Computed values

Lu2Sc2SiBiTe2 (C2/m), (31-1) surface by r2SCAN meta-GGA => γ_surf 0.57 J m⁻²
C13H18Cl2FeN4O (P1) by r²SCAN+rVV10 => Bader partial charge averaged over N sites -1.29 e, Bader partial charge averaged over H sites 0.12 e, Bader partial charge averaged over Fe sites 1.43 e, Bader partial charge averaged over C sites 0.34 e, Bader partial charge averaged over O sites -1.26 e, Bader partial charge averaged over Cl sites -0.74 e
AuInS (P21/c, monoclinic) by r²SCAN with spin–orbit coupling (remark: The undoped crystal's own electrons and holes change the coefficient by 10 μV/K or more up to 10¹⁸ per cm³ at 900 K, and the second set's often at heavier doping and lower temperature too. Those values hang on the gap, and on giving electrons and holes the same relaxation time. r2SCAN usually makes a gap too narrow. HSE06 gives these bands a gap of 1.37 eV) => thermoelectric power of the undoped crystal at 600 K -33 μV K⁻¹, thermoelectric power of the undoped crystal at 900 K -110 μV K⁻¹
Mg3TeO6 (P21/c, monoclinic) by r2SCAN meta-GGA => average volume per atom 10.3 A^3/atom
YInRh2O6 (Pmc21, orthorhombic), gap: HSE06, wavelength: 193, period: 100, width: 30, height: 150 by r²SCAN with the gap of HSE06, with independent particles => thin-film refractive index (n) at λ = 193 nm 2.34, optical constant k of the film at 193 nm 1.29
Zr–P metallic glass (78 at.% Zr and 22 at.% P) by r2SCAN meta-GGA (remark: a learned potential made the glass) => density ρ 6.25 g/cm^3
KCuP2S5 (P21/c, monoclinic) by r2SCAN meta-GGA => formation energy per atom -0.60 eV atom⁻¹
(H3O)2SiF6·2H2O (P21/c, monoclinic) by r²SCAN+rVV10 => m_e* 0.56 m0
MoCoP2 (P63/mmc, hexagonal) by r2SCAN meta-GGA => intrinsic resistivity at 300 K 27.0 μΩ-cm
ilmenite MgSnO3, point defect O_i by HSE06 hybrid DFT => (1+/2+) thermodynamic transition level above the valence band edge 0.34 eV, (1+/2+) thermodynamic transition level below the conduction band edge 4.17 eV, (0/1+) thermodynamic transition level above the valence band edge 1.07 eV, (0/1+) thermodynamic transition level below the conduction band edge 3.44 eV, (2-/0) thermodynamic transition level above the valence band edge 3.49 eV, (2-/0) thermodynamic transition level below the conduction band edge 1.02 eV
Mg2AgZnGa (P21/m, monoclinic) by r2SCAN meta-GGA => Ag 4d orbital occupancy per atom 9.8, DOS-weighted average of E − E_F over occupied Ag 4d states -5.66 eV, Zn 3d orbital occupancy per atom 10, DOS-weighted average of E − E_F over occupied Zn 3d states -7.82 eV, Ga 4s orbital occupancy per atom 1.5, DOS-weighted average of E − E_F over occupied Ga 4s states -6.46 eV
K3SeBrF6 (P4/mbm, tetragonal) by r2SCAN meta-GGA => NN Se–F separation 1.94 Å, NN K–F separation 2.86 Å, NN K–Br separation 3.06 Å
Ag2Ti4O9 (C2/m, monoclinic), holes by HSE06 with spin–orbit coupling => maximum power factor divided by relaxation time at 300 K 11 ×10¹⁰ W/(m K² s), maximum power factor divided by relaxation time at 600 K 15 ×10¹⁰ W/(m K² s), maximum power factor divided by relaxation time at 900 K 16 ×10¹⁰ W/(m K² s)
Zr2BC (Cmcm, orthorhombic) by r2SCAN meta-GGA => d_NN(B–B) 1.89 Å, NN Zr–C separation 2.29 Å
K2PdVSe4 (Fddd, orthorhombic) by r²SCAN+rVV10 => average volume per atom 26.7 A^3/atom
La3Mg2In (P4/mmm) by r2SCAN meta-GGA => mean Bader basin volume V_Bader of La 30.4 Å3, mean Bader basin volume V_Bader of Mg 29.8 Å3, mean Bader basin volume V_Bader of In 37.7 Å3
double perovskite La2MgGeO6, point defect V_La by HSE06 hybrid DFT => (0/1+) thermodynamic transition level above the valence band edge 0.97 eV, (0/1+) thermodynamic transition level below the conduction band edge 5.03 eV, (3-/2-) thermodynamic transition level above the valence band edge 1.17 eV, (3-/2-) thermodynamic transition level below the conduction band edge 4.83 eV
Li3TbBi2 (P-3m1, trigonal) by HSE06 hybrid DFT => undoped thermopower S at 300 K with relaxation time inversely proportional to the DOS 116 μV K⁻¹, undoped thermopower S at 600 K with relaxation time inversely proportional to the DOS 104 μV K⁻¹, undoped thermopower S at 900 K with relaxation time inversely proportional to the DOS 92 μV K⁻¹
Pb2SeTe (P2/m, monoclinic), (110) slab, 11.5-Å-thick slab by HSE06 hybrid DFT => calculated lowest direct bandgap 1.090 eV [expt.: bulk PbSe0.5Te0.5 (alloy, Fm-3m): band gap 0.3 eV (300 K, optical gap)]
Ni7Ir2Cu2 (P-1) by HSE06 hybrid DFT => calculated band gap 0.00 eV
Al4SiGe3P4 (Cm, monoclinic) by r2SCAN meta-GGA (remark: doubtful) => m_e* 0.28 m0
Ga7N3As4 (R3) by optB88-vdW (remark: doubtful: it includes the strain energy of another functional's geometry) => formation energy per atom -0.25 eV atom⁻¹
CsAs3O8 (C2/c, monoclinic) by r2SCAN meta-GGA (remark: without LO-TO splitting) => highest optical phonon frequency at Γ 874 cm-1
Na2Re3S6 (C2/c, monoclinic) by r2SCAN meta-GGA => valence-band hole effective mass at an angle of 15° to a 1.4 m0, hole effective mass along [010] 3.2 m0, hole effective mass at 15° from the normal to the ab plane 4.0 m0